Simulation summary

[GGA-PBEsol] rocksalt calcium monotelluride (Fm-3m), +1% biaxial strain parallel to (001): bulk modulus = 38 GPa [measured: unstrained CaTe (rock-salt, Fm-3m): bulk modulus 42 GPa]
[r2SCAN+U] Co6O(PO4)4 (P-1): magnetic moment = 0.00 μB/atom
[MACE-MPA-0 (machine-learned potential)] HfTaSi (Ima2): volume = 17.4 Å³/atom
[GGA-PBEsol] Mg2Si (Fm-3m): volume = 21.1 Å³/atom [measured: volume 21.22 Å³/atom (diffraction)]
[r2SCAN] MoS2, doped with 10^19 cm⁻³ Nb, grown at 1100 °C with anion share 0.85 and 10^0 bar of hydrogen (remark: hydrogen from H2 or its compound with the anion, whichever gives it the lower chemical potential; in holes, at the solubility limit): log10 of the doping limit per cm³ = 20.89
[r2SCAN+U] LiFe2F6 (P42nm): density = 3.82 g/cm³, energy above competing phases = -9 meV/atom
[HSEsol] FrCaBr3 (Pm-3m): volume = 36.4 Å³/atom
[r2SCAN meta-GGA] LiMgHg (I4mm): share of sunlight that a flat surface absorbs = 24 %, plasmonic quality −ε1/ε2 at 800 nm = 0.88, reflectance at 800 nm = 74 %, transmittance of daylight through a film 10 nm thick = 23 %, contrast of the reflectance between polarisations at 800 nm = 12 points, ratio of the second-greatest to the greatest of the three principal plasma energies = 1
[r2SCAN meta-GGA] LiTi2V2O6 (C2/m): energy above competing phases = 9 meV/atom
[r2SCAN meta-GGA] ThCoC2 (Amm2): shear modulus = 97.8 GPa, Young's modulus = 252 GPa
[r2SCAN+rVV10] spinel mercury thioindate: magnetic moment = 0.00 μB/atom
[GGA-PBE] ordered Sn0.25Ge0.125Si0.625 (R3m), -1% biaxial strain parallel to (100): energy relative to the unstrained cell = 2.249 meV/atom, mean in-plane stress, positive in tension = -1.499 GPa
[r2SCAN meta-GGA] K2ZrMoN4 (I-4): hole mass in the lightest direction = 1.19 mₑ, hole mass in the heaviest direction = 2.57 mₑ, density-of-states mass of the holes = 2.66 mₑ, holes' distance to the next band at their edge = 0.00 eV, holes' least distance to the next band, among the states near their edge = 0.00 eV, distance from the holes' edge to the other spin's = 0.00 eV
[r2SCAN meta-GGA] YWN3 (Cc), (112)-oriented surface: surface energy = 1.61 J/m2
[HSE06 hybrid DFT] Cs3PbF5 (P63mc): theoretical least direct gap = 5.89 eV
[GGA-PBEsol] β-BaCu2S2, +2% biaxial strain parallel to (001): lattice constant a = 3.916 Å, lattice constant c = 12.20 Å, density = 5.831 g/cm³, mean distance to the nearest neighbour = 2.550 Å, shortest distance from Cu to its first shell of neighbours = 2.374 Å, longest distance from Cu to its first shell of neighbours = 2.374 Å [measured: unstrained BaCu2S2 (I4/mmm): a = 3.91 Å]